DFT results

Q: What does r2SCAN+rVV10 give for monoclinic C<sub>19</sub>H<sub>16</sub>ClNO<sub>3</sub> in P2<sub>1</sub>?
A: The electron mass (along b) is 6.5 m_e.

Q: What does r2SCAN meta-GGA give for La<sub>5</sub>Si<sub>3</sub> on a Si(111) substrate, with Li segregated at the interface?
A: The interface energy is -0.04 J/m².

Q: What does r2SCAN meta-GGA give for NbIrZn in P-62m?
A: The reflectance (450 nm) is 54 %, the reflectance (550 nm) is 57 %, the reflectance (633 nm) is 56 % and the reflectance (650 nm) is 55 %.

Q: What does r2SCAN meta-GGA give for TaIr2Pd in P4/mmm?
A: The field gradient Vzz (Ta) is -6.20 ×10²¹ V/m², the field gradient's asymmetry (Ta) is 0.00, the quadrupole coupling size (Ta) is 475 MHz, the highest NQR line (Ta) is 102 MHz, the field gradient Vzz (Pd) is -2.19 ×10²¹ V/m² and the field gradient's asymmetry (Pd) is 0.00.

Task: estimate the r2SCAN+rVV10 result for trigonal V<sub>3</sub>Te<sub>4</sub>Se<sub>2</sub> in P3m1.
Answer: sizes of spin moments (with spin-orbit coupling, V) 1.21 μB

Q: What does r2SCAN+rVV10 with HSE06 band edges give for cubic Cu(111) on a hexagonal InN(10-10) substrate (remark: this method failed a lab check: a barrier's change between two metals on one substrate)?
A: The electron barrier is -0.499 eV and the hole barrier is 1.18 eV.

Q: What does r2SCAN meta-GGA give for tetragonal ThLa<sub>2</sub>PN<sub>5</sub> in I4/mcm?
A: The mean Bader basin volume (La) is 17.2 Å³, the mean Bader basin volume (Th) is 19.2 Å³, the mean Bader basin volume (P) is 3.5 Å³ and the mean Bader basin volume (N) is 13.8 Å³.

Q: What does r2SCAN+rVV10 give for monolayer GaSe on an Os(10-10) electrode?
A: The unrelaxed work of separation is 1.157 J/m², the spacing is 2.421 Å, the work function of the contact is 5.128 eV and the change of vacuum level on adding the sheet is -0.837 eV.

Task: estimate the DFT (PBEsol) result for Ba2Bi2O5 in P21/c.
Answer: formation energy -2.0 eV per atom

Task: estimate the DD-RSH-CAM result for trigonal SnB<sub>2</sub>O<sub>3</sub>F<sub>2</sub> in P31m.
Answer: calculated band gap 7.1 eV
Experimentally, it has a band gap of 5.1 eV (powder, UV-vis reflectance).

Task: estimate the r2SCAN meta-GGA result for hexagonal GaCo<sub>4</sub>La in P-6m2.
Answer: absorption of a small sphere in water (400 to 700 nm) 18 μm²/μm³ and absorption of a small sphere in water (700 to 1350 nm) 4.9 μm²/μm³

Task: estimate the r2SCAN meta-GGA result for orthorhombic Cr<sub>2</sub>VTiN<sub>4</sub> in Pmmm (at 2 GPa).
Answer: reflectance at 589 nm 39.96 %, refractive index at 589 nm 2.131, extinction coefficient at 589 nm 2.096, refractive index at 193 nm 2.196 and extinction coefficient at 193 nm 1.779